Simulation summary

## corundum-type In2O3 (R-3c, No. 167), 300 K
DFT-r2SCAN results
lattice contribution to the thermal conductivity parallel to a: 16 W/(m K)
b-axis lattice thermal conductivity: 16 W/(m K)
κ_lat (c axis): 16 W/(m K)
experiment: In2O3 (Ia-3): thermal conductivity 15 W/(m K) (single crystal, 300 K), thermal conductivity 13.1 W/(m K) (300 K)

## BaAlBO3F2 (P63/m, No. 176), 600 K
DFT-r2SCAN results
phononic part of the thermal conductivity: 1.6 W/(m K)
κ_L (isotopically pure): 1.6 W/(m K)
phonon thermal conductivity κ_ph in grains of size 100 nm: 1.5 W/(m K)
lattice component of thermal diffusivity: 0.54 mm²/s
C_V per unit volume: 3.00 MJ/(m³ K)
heat-capacity-weighted anharmonic phonon linewidth as a percentage of frequency: 5.4

## Sr3GeO5 (P4/ncc, No. 130), 300 K
DFT-r2SCAN results
lattice contribution to the thermal conductivity parallel to a: 2.5 W/(m K)
b-axis lattice thermal conductivity: 2.5 W/(m K)
κ_lat (c axis): 2.0 W/(m K)

## Ag2MgMnO4 (P2/m), at 300 K
r2SCAN+U results
lattice contribution to the thermal conductivity parallel to a: 16 W/(m K)
b-axis lattice thermal conductivity: 29 W/(m K)
κ_lat (c axis): 30 W/(m K)

## NdCrS3 (Pnma), at 300 K
DFT-r2SCAN results
lattice contribution to the thermal conductivity parallel to a: 3.2 W/(m K)
b-axis lattice thermal conductivity: 7.7 W/(m K)
κ_lat (c axis): 3.8 W/(m K)

## MgCd4Se5 (R3m), at 300 K
r2SCAN+rVV10 results
phononic part of the thermal conductivity: 4.8 W/(m K)
κ_L (isotopically pure): 4.9 W/(m K)
phonon thermal conductivity κ_ph in grains of size 100 nm: 2.6 W/(m K)
lattice component of thermal diffusivity: 3.4 mm²/s
C_V per unit volume: 1.42 MJ/(m³ K)
heat-capacity-weighted anharmonic phonon linewidth as a percentage of frequency: 2.1

## LaCr3B4O12 (R32, No. 155), 300 K
r2SCAN+U results
phononic part of the thermal conductivity: 8.7 W/(m K)
κ_L (isotopically pure): 8.7 W/(m K)
phonon thermal conductivity κ_ph in grains of size 100 nm: 6.2 W/(m K)
lattice component of thermal diffusivity: 3.4 mm²/s
C_V per unit volume: 2.55 MJ/(m³ K)
heat-capacity-weighted anharmonic phonon linewidth as a percentage of frequency: 0.98

## NiAs-type MnSe (P63/mmc), at 300 K
DFT-r2SCAN results
phononic part of the thermal conductivity: 2.7 W/(m K)
κ_L (isotopically pure): 2.8 W/(m K)
phonon thermal conductivity κ_ph in grains of size 100 nm: 2.3 W/(m K)
lattice component of thermal diffusivity: 1.4 mm²/s
C_V per unit volume: 2.02 MJ/(m³ K)
heat-capacity-weighted anharmonic phonon linewidth as a percentage of frequency: 3.6

## Pb2SrO2Se (P21/m, No. 11), 600 K
DFT-r2SCAN results
lattice contribution to the thermal conductivity parallel to a: 0.46 W/(m K)
b-axis lattice thermal conductivity: 1.1 W/(m K)
κ_lat (c axis): 0.52 W/(m K)

## AgAu2O4 (I41/a), at 600 K
DFT-r2SCAN results
lattice contribution to the thermal conductivity parallel to a: 7.0 W/(m K)
b-axis lattice thermal conductivity: 7.0 W/(m K)
κ_lat (c axis): 7.2 W/(m K)

## GaNiZrLi (F-43m, No. 216), 600 K
DFT-r2SCAN results
phononic part of the thermal conductivity: 9.5 W/(m K)
κ_L (isotopically pure): 10 W/(m K)
phonon thermal conductivity κ_ph in grains of size 100 nm: 7.5 W/(m K)
lattice component of thermal diffusivity: 3.3 mm²/s
C_V per unit volume: 2.86 MJ/(m³ K)
heat-capacity-weighted anharmonic phonon linewidth as a percentage of frequency: 0.79

## Gd2Pd2O5 (P42/m), at 600 K
DFT-r2SCAN results
lattice contribution to the thermal conductivity parallel to a: 2.9 W/(m K)
b-axis lattice thermal conductivity: 2.9 W/(m K)
κ_lat (c axis): 4.2 W/(m K)

## Rb2MoO2S2 (C2/c), at 300 K
r2SCAN+rVV10 results
phononic part of the thermal conductivity: 0.92 W/(m K)
phonon thermal conductivity κ_ph in grains of size 100 nm: 0.80 W/(m K)
lattice component of thermal diffusivity: 0.63 mm²/s
C_V per unit volume: 1.45 MJ/(m³ K)

## Cu2Na2TeO6 (C2/m, No. 12), 300 K
DFT-r2SCAN results
lattice contribution to the thermal conductivity parallel to a: 6.4 W/(m K)
b-axis lattice thermal conductivity: 11 W/(m K)
κ_lat (c axis): 4.1 W/(m K)

## BaPd(SeO3)2 (C2/c), at 300 K
DFT-r2SCAN results
lattice contribution to the thermal conductivity parallel to a: 0.89 W/(m K)
b-axis lattice thermal conductivity: 1.8 W/(m K)
κ_lat (c axis): 1.4 W/(m K)

## Sr2PtSbO6 (C2/m), at 600 K
DFT-r2SCAN results
lattice contribution to the thermal conductivity parallel to a: 2.1 W/(m K)
b-axis lattice thermal conductivity: 2.8 W/(m K)
κ_lat (c axis): 3.2 W/(m K)

## AlFeTeO6 (P-31c, No. 163), 300 K
r2SCAN+U results
lattice contribution to the thermal conductivity parallel to a: 13 W/(m K)
b-axis lattice thermal conductivity: 13 W/(m K)
κ_lat (c axis): 11 W/(m K)

## Sr6CaSnB6O18 (R-3, No. 148), 600 K
DFT-r2SCAN results
phononic part of the thermal conductivity: 1.1 W/(m K)
κ_L (isotopically pure): 1.1 W/(m K)
phonon thermal conductivity κ_ph in grains of size 100 nm: 1.0 W/(m K)
lattice component of thermal diffusivity: 0.38 mm²/s
C_V per unit volume: 2.85 MJ/(m³ K)
heat-capacity-weighted anharmonic phonon linewidth as a percentage of frequency: 6.8

## Mg2Ga2SeS4 (P-3m1), at 600 K
r2SCAN+rVV10 results
lattice contribution to the thermal conductivity parallel to a: 6.0 W/(m K)
b-axis lattice thermal conductivity: 6.0 W/(m K)

## LiKS (P4/nmm, No. 129), 300 K
DFT-r2SCAN results
phononic part of the thermal conductivity: 3.3 W/(m K)
κ_L (isotopically pure): 3.4 W/(m K)
phonon thermal conductivity κ_ph in grains of size 100 nm: 2.5 W/(m K)
lattice component of thermal diffusivity: 1.9 mm²/s
C_V per unit volume: 1.74 MJ/(m³ K)
heat-capacity-weighted anharmonic phonon linewidth as a percentage of frequency: 3.2

## α-MoHg2O4 (C2/c, No. 15), 300 K
r2SCAN+rVV10 results
lattice contribution to the thermal conductivity parallel to a: 2.3 W/(m K)
b-axis lattice thermal conductivity: 1.0 W/(m K)
κ_lat (c axis): 2.5 W/(m K)

## olivine FeMgSiO4, 600 K
r2SCAN+U results
phononic part of the thermal conductivity: 3.5 W/(m K)
κ_L (isotopically pure): 3.5 W/(m K)
phonon thermal conductivity κ_ph in grains of size 100 nm: 2.9 W/(m K)
lattice component of thermal diffusivity: 0.99 mm²/s
C_V per unit volume: 3.48 MJ/(m³ K)
heat-capacity-weighted anharmonic phonon linewidth as a percentage of frequency: 4.4

## MnGaAlSe4 (I-4), at 300 K
r2SCAN+rVV10 results
phononic part of the thermal conductivity: 6.2 W/(m K)
κ_L (isotopically pure): 6.3 W/(m K)
phonon thermal conductivity κ_ph in grains of size 100 nm: 3.3 W/(m K)
lattice component of thermal diffusivity: 4.0 mm²/s
C_V per unit volume: 1.55 MJ/(m³ K)
heat-capacity-weighted anharmonic phonon linewidth as a percentage of frequency: 0.82

## MnSr3N3 (Cmcm, No. 63), 300 K
DFT-r2SCAN results
lattice contribution to the thermal conductivity parallel to a: 3.6 W/(m K)
b-axis lattice thermal conductivity: 4.1 W/(m K)
κ_lat (c axis): 4.9 W/(m K)

## baddeleyite-type NbON (P21/c, No. 14), 600 K
DFT-r2SCAN results
phononic part of the thermal conductivity: 9.2 W/(m K)
κ_L (isotopically pure): 9.2 W/(m K)
phonon thermal conductivity κ_ph in grains of size 100 nm: 7.0 W/(m K)
lattice component of thermal diffusivity: 2.6 mm²/s
C_V per unit volume: 3.50 MJ/(m³ K)
heat-capacity-weighted anharmonic phonon linewidth as a percentage of frequency: 2.4

## ordered Sc2Se2.5S0.5 (C2/m, No. 12), 600 K
DFT-r2SCAN results
lattice contribution to the thermal conductivity parallel to a: 1.6 W/(m K)
b-axis lattice thermal conductivity: 2.7 W/(m K)
κ_lat (c axis): 1.1 W/(m K)

## PrKO2 (R-3m, No. 166), 600 K
DFT-r2SCAN results
lattice contribution to the thermal conductivity parallel to a: 3.5 W/(m K)
b-axis lattice thermal conductivity: 3.5 W/(m K)
κ_lat (c axis): 1.4 W/(m K)

## AcSI (R-3m), at 300 K
r2SCAN+rVV10 results
lattice contribution to the thermal conductivity parallel to a: 3.9 W/(m K)
b-axis lattice thermal conductivity: 3.9 W/(m K)
κ_lat (c axis): 0.75 W/(m K)

## olivine-type TbNaGeO4, 300 K
DFT-r2SCAN results
phononic part of the thermal conductivity: 4.2 W/(m K)
κ_L (isotopically pure): 4.2 W/(m K)
phonon thermal conductivity κ_ph in grains of size 100 nm: 2.9 W/(m K)
lattice component of thermal diffusivity: 1.8 mm²/s
C_V per unit volume: 2.31 MJ/(m³ K)
heat-capacity-weighted anharmonic phonon linewidth as a percentage of frequency: 2.2

## GeAs2-type SiP2, 300 K
r2SCAN+rVV10 results
phononic part of the thermal conductivity: 36 W/(m K)
κ_L (isotopically pure): 37 W/(m K)
phonon thermal conductivity κ_ph in grains of size 100 nm: 15 W/(m K)
lattice component of thermal diffusivity: 22 mm²/s
C_V per unit volume: 1.63 MJ/(m³ K)
heat-capacity-weighted anharmonic phonon linewidth as a percentage of frequency: 0.34

## orthorhombic MgGeN2 (Pna21, No. 33), 600 K
DFT-r2SCAN results
phononic part of the thermal conductivity: 28 W/(m K)
κ_L (isotopically pure): 30 W/(m K)
phonon thermal conductivity κ_ph in grains of size 100 nm: 14 W/(m K)
lattice component of thermal diffusivity: 9.0 mm²/s
C_V per unit volume: 3.16 MJ/(m³ K)
heat-capacity-weighted anharmonic phonon linewidth as a percentage of frequency: 0.98

## IrScCaO6 (P-31c, No. 163), 300 K
DFT-r2SCAN results
lattice contribution to the thermal conductivity parallel to a: 5.3 W/(m K)
b-axis lattice thermal conductivity: 5.3 W/(m K)
κ_lat (c axis): 3.0 W/(m K)